First-principles data

Formula, Space group, System, Method, Result, experiment
cotunnite-type CaH2, "Pnma, No. 62", Li(Ca), DD-RSH-CAM, (+/-) transition level above the valence band 2.23 eV; (+/-) transition level below the conduction band 2.79 eV, -
Ag2HgGeS4, "Pc, No. 7", "La(Hg), in the growth that favours it most", r²SCAN with HSE06 band edges, ΔH_f (E_F = E_VBM + E_g/2) 0.92 eV, -
SrPdWO6, "P312, No. 149", -, hybrid DFT (HSE06), theoretical band gap 3.18 eV, -
BaNiGa, "P213, No. 198", -, DFT (r2SCAN), N_5d(E_F) of Ba in states/(eV·Ba atom) 0.56; N_3d(E_F) of Ni in states/(eV·Ni atom) 0.55; N_4s(E_F) of Ga in states/(eV·Ga atom) 0.053; N_4p(E_F) of Ga in states/(eV·Ga atom) 0.76, -
Sr11CaSb9, "Iba2, No. 45", -, r²SCAN+rVV10, N_4d(E_F) of Sr in states/(eV·Sr atom) 0.13; N_3d(E_F) of Ca in states/(eV·Ca atom) 0.20; N_5s(E_F) of Sb in states/(eV·Sb atom) 0.010; N_5p(E_F) of Sb in states/(eV·Sb atom) 0.58, -
CrO, "Cccm, No. 66", at 600 K, r²SCAN+U, 100 × F_cubic/F_harmonic at classical thermal displacements 24; percentage contribution of four-phonon processes to the scattering of heat-carrying phonons 24; percentage contribution of tunneling to thermal conductivity 1, -
HfTa3Cr8, "P3m1, No. 156", -, DFT (r2SCAN), D(E_F) with spin-orbit interaction 0.65 per eV per atom; SOC-corrected cohesive energy 4.63 eV atom⁻¹, -
Zn5SSe4, I-4, "Te substituting for Se, 1 in 16", DD-PBE0, theoretical largest energy gap near the Fermi level 2.494 eV; theoretical occupied-unoccupied gap 2.494 eV, "ZnS0.2Se0.8 (P63mc): band gap = 2.84 eV (nanostructure, UV-vis absorption edge)"
MoIr2Si2, P-3m1, -, DFT-PBEsol, formation enthalpy -0.35 eV atom⁻¹, -
Ca2Ag2Al, C2/m, -, DFT (r2SCAN), plasma energy ħω_p 3.61 eV; Fermi velocity v_F (rms) 4.34 ×10⁵ m/s; λ × ρ_0 17.9 ×10⁻¹⁶ Ω m²; smallest principal plasma frequency 2.88 eV; largest intraband plasma frequency 4.00 eV; figure of merit ρλ along the optimal transport axis 15.4 ×10⁻¹⁶ Ω m², -
Rb2SnSbH, "P21/m, No. 11", -, r²SCAN+rVV10, root-mean-square displacement of Rb along one axis at 0 K 0.057 angstrom; root-mean-square displacement of Sn along one axis at 0 K 0.047 angstrom; root-mean-square displacement of Sb along one axis at 0 K 0.047 angstrom; root-mean-square displacement of H along one axis at 0 K 0.161 angstrom, -
corundum (Al2O3), -, C(Al)-La(Al) complex, DFT (r2SCAN), association energy for (C(Al)-La(Al))[2+] formed from C(Al)[+] + La(Al)[+] (energy cost of separating the pair) 0.99 eV; association energy for (C(Al)-La(Al))[+] formed from C(Al)[+] + La(Al)[0] (energy cost of separating the pair) 0.76 eV; association energy for (C(Al)-La(Al))[0] formed from C(Al)[0] + La(Al)[0] (energy cost of separating the pair) 0.94 eV; association energy for (C(Al)-La(Al))[-] formed from C(Al)[-] + La(Al)[0] (energy cost of separating the pair) 1.01 eV, -
ThRuSi3, "I4mm, No. 107", -, DFT (r2SCAN), Ru–Si nearest-neighbor distance 2.35 angstrom; Th–Si nearest-neighbor distance 3.08 angstrom, -
Sr2InF7, "P21/c, No. 14", at 300 K, DFT (r2SCAN), median mean free path of heat-carrying phonons 14 nm; median velocity of the phonons responsible for heat conduction 2.6 km/s; median relaxation time τ of the heat carriers 4.5 ps, -
Ni5Si3, I4cm, -, DFT (r2SCAN), C11 273 GPa; C12 228 GPa; C13 142 GPa; C33 169 GPa; C44 60.3 GPa; C66 96.6 GPa, -
Ni2Pd4P3, "Amm2, No. 38", -, DFT (r2SCAN), perceptual lightness L* 76; CIE 1976 a* coordinate 1; CIELAB b* 6; C* value in CIELAB color space 6, -
BaAl3Ge3, Pm-3n, -, DFT (r2SCAN), perceptual lightness L* 74; CIE 1976 a* coordinate 0.00; CIELAB b* -10; C* value in CIELAB color space 10, -
NiFe2(PO4)2, "P21/c, No. 14", at 600 K, r²SCAN+U, 100 × F_cubic/F_harmonic at classical thermal displacements 19; percentage contribution of four-phonon processes to the scattering of heat-carrying phonons 12; percentage contribution of tunneling to thermal conductivity 18, -
ZnSixGe1−xN2 (x = 0.75), "Pna21, No. 33", randomly mixed alloy, hybrid DFT (HSE06), theoretical band gap 4.57 eV, -
CaPt2AlSn, "P4/nmm, No. 129", -, DFT (r2SCAN), bulk modulus K 99 GPa, -
Sr3Te2S, P-3m1, -, r²SCAN+rVV10 shifted to the HSE06 gap, n_o(589 nm) 2.41; index of refraction for c-polarized light (589 nm) 2.42, -
Co2ZnGa, "P4/mmm, No. 123", -, DFT (r2SCAN), ratio of absorption cross-section to particle volume for a small sphere suspended in water at wavelengths of 400 to 700 nm 17 μm²/μm³; ratio of absorption cross-section to particle volume for a small sphere suspended in water at wavelengths of 700 to 1350 nm 5.3 μm²/μm³, -
NaCoNbSe3, "P21/m, No. 11", -, DFT (r2SCAN), average Bader charge of Na 0.87 e; average Bader charge of Co 0.35 e; average Bader charge of Nb 1.61 e; average Bader charge of Se -0.94 e, -
NiMnSe2, P-3m1, -, DFT (r2SCAN), nickel site moment -1.22 μ_B; manganese site moment 4.23 μ_B; selenium site moment -0.08 μ_B, -